First-principles data

[r2SCAN+rVV10] InSbSe (P-3m1): compression modulus = 25 GPa
[B3LYP] CsSmGeSe4 (P2_12_12_1), at the r2SCAN+rVV10 geometry (remark: 4f levels left out): calculated smallest direct band-gap energy Eg,dir = 2.97 eV [measured: band gap = 2.2 eV]
[r2SCAN+rVV10] Rb2PuO2Br4 (C2/m): magnetic polarization J = 0.087 T
[DFT (r2SCAN)] Mn6ZnGe6 (P6/mmm): imaginary part of the dielectric constant due to interband transitions at 3 eV = 16, imaginary part of the dielectric constant due to interband transitions at 5 eV = 13
[DFT (r2SCAN)] ScPtZn3 (Pm-3m): average volume per atom = 16.0 Å³ per atom
[PET-MAD-S 1.6 (machine-learned potential)] HgAlInS2Te2 (C2): compression modulus = 32 GPa
[DFT (r2SCAN)] Sc2(HPO3)3 (P6_3/m), (10-10)-oriented surface, H-terminated, with P beneath, from the bulk band edges: surface electron affinity χ = 2.20 eV
[DFT (r2SCAN)] Fe2Pd8Ag (C2/m): ρλ product along the least favorable axis = 18.5 ×10⁻¹⁶ Ω m², spin polarization P of the electric current = 62 %
[DFT (r2SCAN)] LiCu2O3 (Pmmn): copper 3d occupation number per atom = 9.1, occupied Cu 3d band center relative to the Fermi level = -3.01 eV, oxygen 2p occupation number per atom = 5.1, occupied O 2p band center relative to the Fermi level = -3.95 eV
[r2SCAN+rVV10] CaLaAsS (R3m) (remark: without LO-TO splitting): highest-frequency Γ mode without LO–TO splitting = 222 1/cm
[r2SCAN+U] Sr3ZnCoO6 (C2/c), neutral V_Sr, in the strontium-rich limit, 4e position at fractional coordinates 0, 0.11, 0.25: defect formation enthalpy ΔHf = 8.58 eV
[DFT (r2SCAN)] DyCu4Au (F-43m): reflectivity at 450 nm = 54 %, reflectivity at 550 nm = 51 %, reflectivity at 633 nm = 39 %, reflectivity at 650 nm = 39 %
[HSE06+SOC] Ca2ZnP2 (Cmc21), holes: S (300 K, doping 1e+18 cm⁻³) = 468 μV/K, S (300 K, doping 1e+19 cm⁻³) = 278 μV/K, S (300 K, doping 1e+20 cm⁻³) = 128 μV/K, S (300 K, doping 1e+21 cm⁻³) = 45 μV/K
[r2SCAN+SOC] V2FeIr9 (P4/mmm): orbital moment of Fe for a-axis magnetisation = 0.078 μB, orbital moment per V atom (M ∥ c) = -0.008 μB
[SOGGA] Be4ZrTi (Immm): electronic density of states near the Fermi level (within about 0.2 eV) = 0.544 states/eV per atom
[DFT (r2SCAN)] In3Ta3O6(BO3)2 (P-62m) (remark: has imaginary modes; without LO-TO splitting): highest-frequency Γ mode without LO–TO splitting = 1274 1/cm
[DFT (r2SCAN)] IrPtZn6 (Pmm2): C44 = 36.6 GPa, C55 = 50.7 GPa, C66 = 36.1 GPa
[hybrid DFT (HSE06)] CaF2-type platinum dialuminide: lowest optical phonon frequency at Γ (imaginary shown as negative) = 235.1 1/cm
[DFT (r2SCAN)] BaY3Ru (Pmma): barium 5p occupation number per atom = 5.9, occupied Ba 5p band center relative to the Fermi level = -14.14 eV, yttrium 4d occupation number per atom = 2.0, occupied Y 4d band center relative to the Fermi level = -1.47 eV, ruthenium 4d occupation number per atom = 7.5, occupied Ru 4d band center relative to the Fermi level = -2.31 eV
[DFT (r2SCAN)] Mg4ZrAu5 (P4/mmm): real part of the relative permittivity at 633 nm = -21, optical dielectric constant (imaginary part, 633 nm) = 17
[DFT (r2SCAN)] SrCa3O4 (Pm-3m), neutral V_O, oxygen chemical potential at its upper limit: defect formation enthalpy ΔHf = 7.02 eV
[PET-OMat-S (machine-learned potential)] RuCo4Ga3 (P4/mmm): E_f = -0.13 eV atom⁻¹
[DFT (r2SCAN)] HfNb (P4/nmm): magnitude of the Nb quadrupole coupling constant = 31.7 MHz, highest zero-field quadrupole resonance frequency of the Nb nuclei = 5.29 MHz
[DFT (r2SCAN)] silicon oxide phosphate (Si5O(PO4)6) (R-3): Si RMS displacement per axis at 298 K = 0.061 angstrom, P RMS displacement per axis at 298 K = 0.058 angstrom, O RMS displacement per axis at 298 K = 0.082 angstrom
[DFT (r2SCAN)] Y3Mg3IrCuZn (P-6): imaginary part of the dielectric constant due to interband transitions at 3 eV = 9.1, imaginary part of the dielectric constant due to interband transitions at 5 eV = 5.1
[r2SCAN on a learned potential's paths] TaFeGe (Pnma), vacancy-mediated Fe self-diffusion, path: the easiest: migration energy = 2.00 eV
[r2SCAN+rVV10 with HSE06 band edges] P63/mmc BN(0001) on Pnma GeSe(100): valence band offset Ev(BN) − Ev(GeSe) = -1.79 eV, conduction band offset Ec(BN) − Ec(GeSe) = 2.39 eV
[r2SCAN+rVV10] KHgSbS3 (C2/c): density-of-states mass of conduction electrons = 0.93 m0, Nc at 300 K = 2.3e+19 per cm³, spacing of the two lowest CBs = 0.39 eV, effective mass of holes = 1.4 m0, density-of-states mass md* for holes = 1.9 m0, valence band effective density of states Nv at 300 K = 6.6e+19 per cm³
[DD-RSH-CAM] RbLi2F3 (Immm), on the lattice of KLi2F3: calculated smallest direct gap = 13.90 eV
[DFT (r2SCAN)] Ca5In (P4/mmm): ρλ product along the least favorable axis = 22.9 ×10⁻¹⁶ Ω m²
[DFT (r2SCAN)] Pu2Br2F3 (C2/m): me* (7° from [001]) = 12 m0
[DFT (r2SCAN)] LaScS2 (R-3m): ρ = 4.828 g/cc, mean NN distance = 2.708 angstrom, lattice constant a = 3.857 angstrom, lattice parameter c = 19.86 angstrom, ⟨dNN⟩ (Sc site, 6-fold coordination) = 2.635 angstrom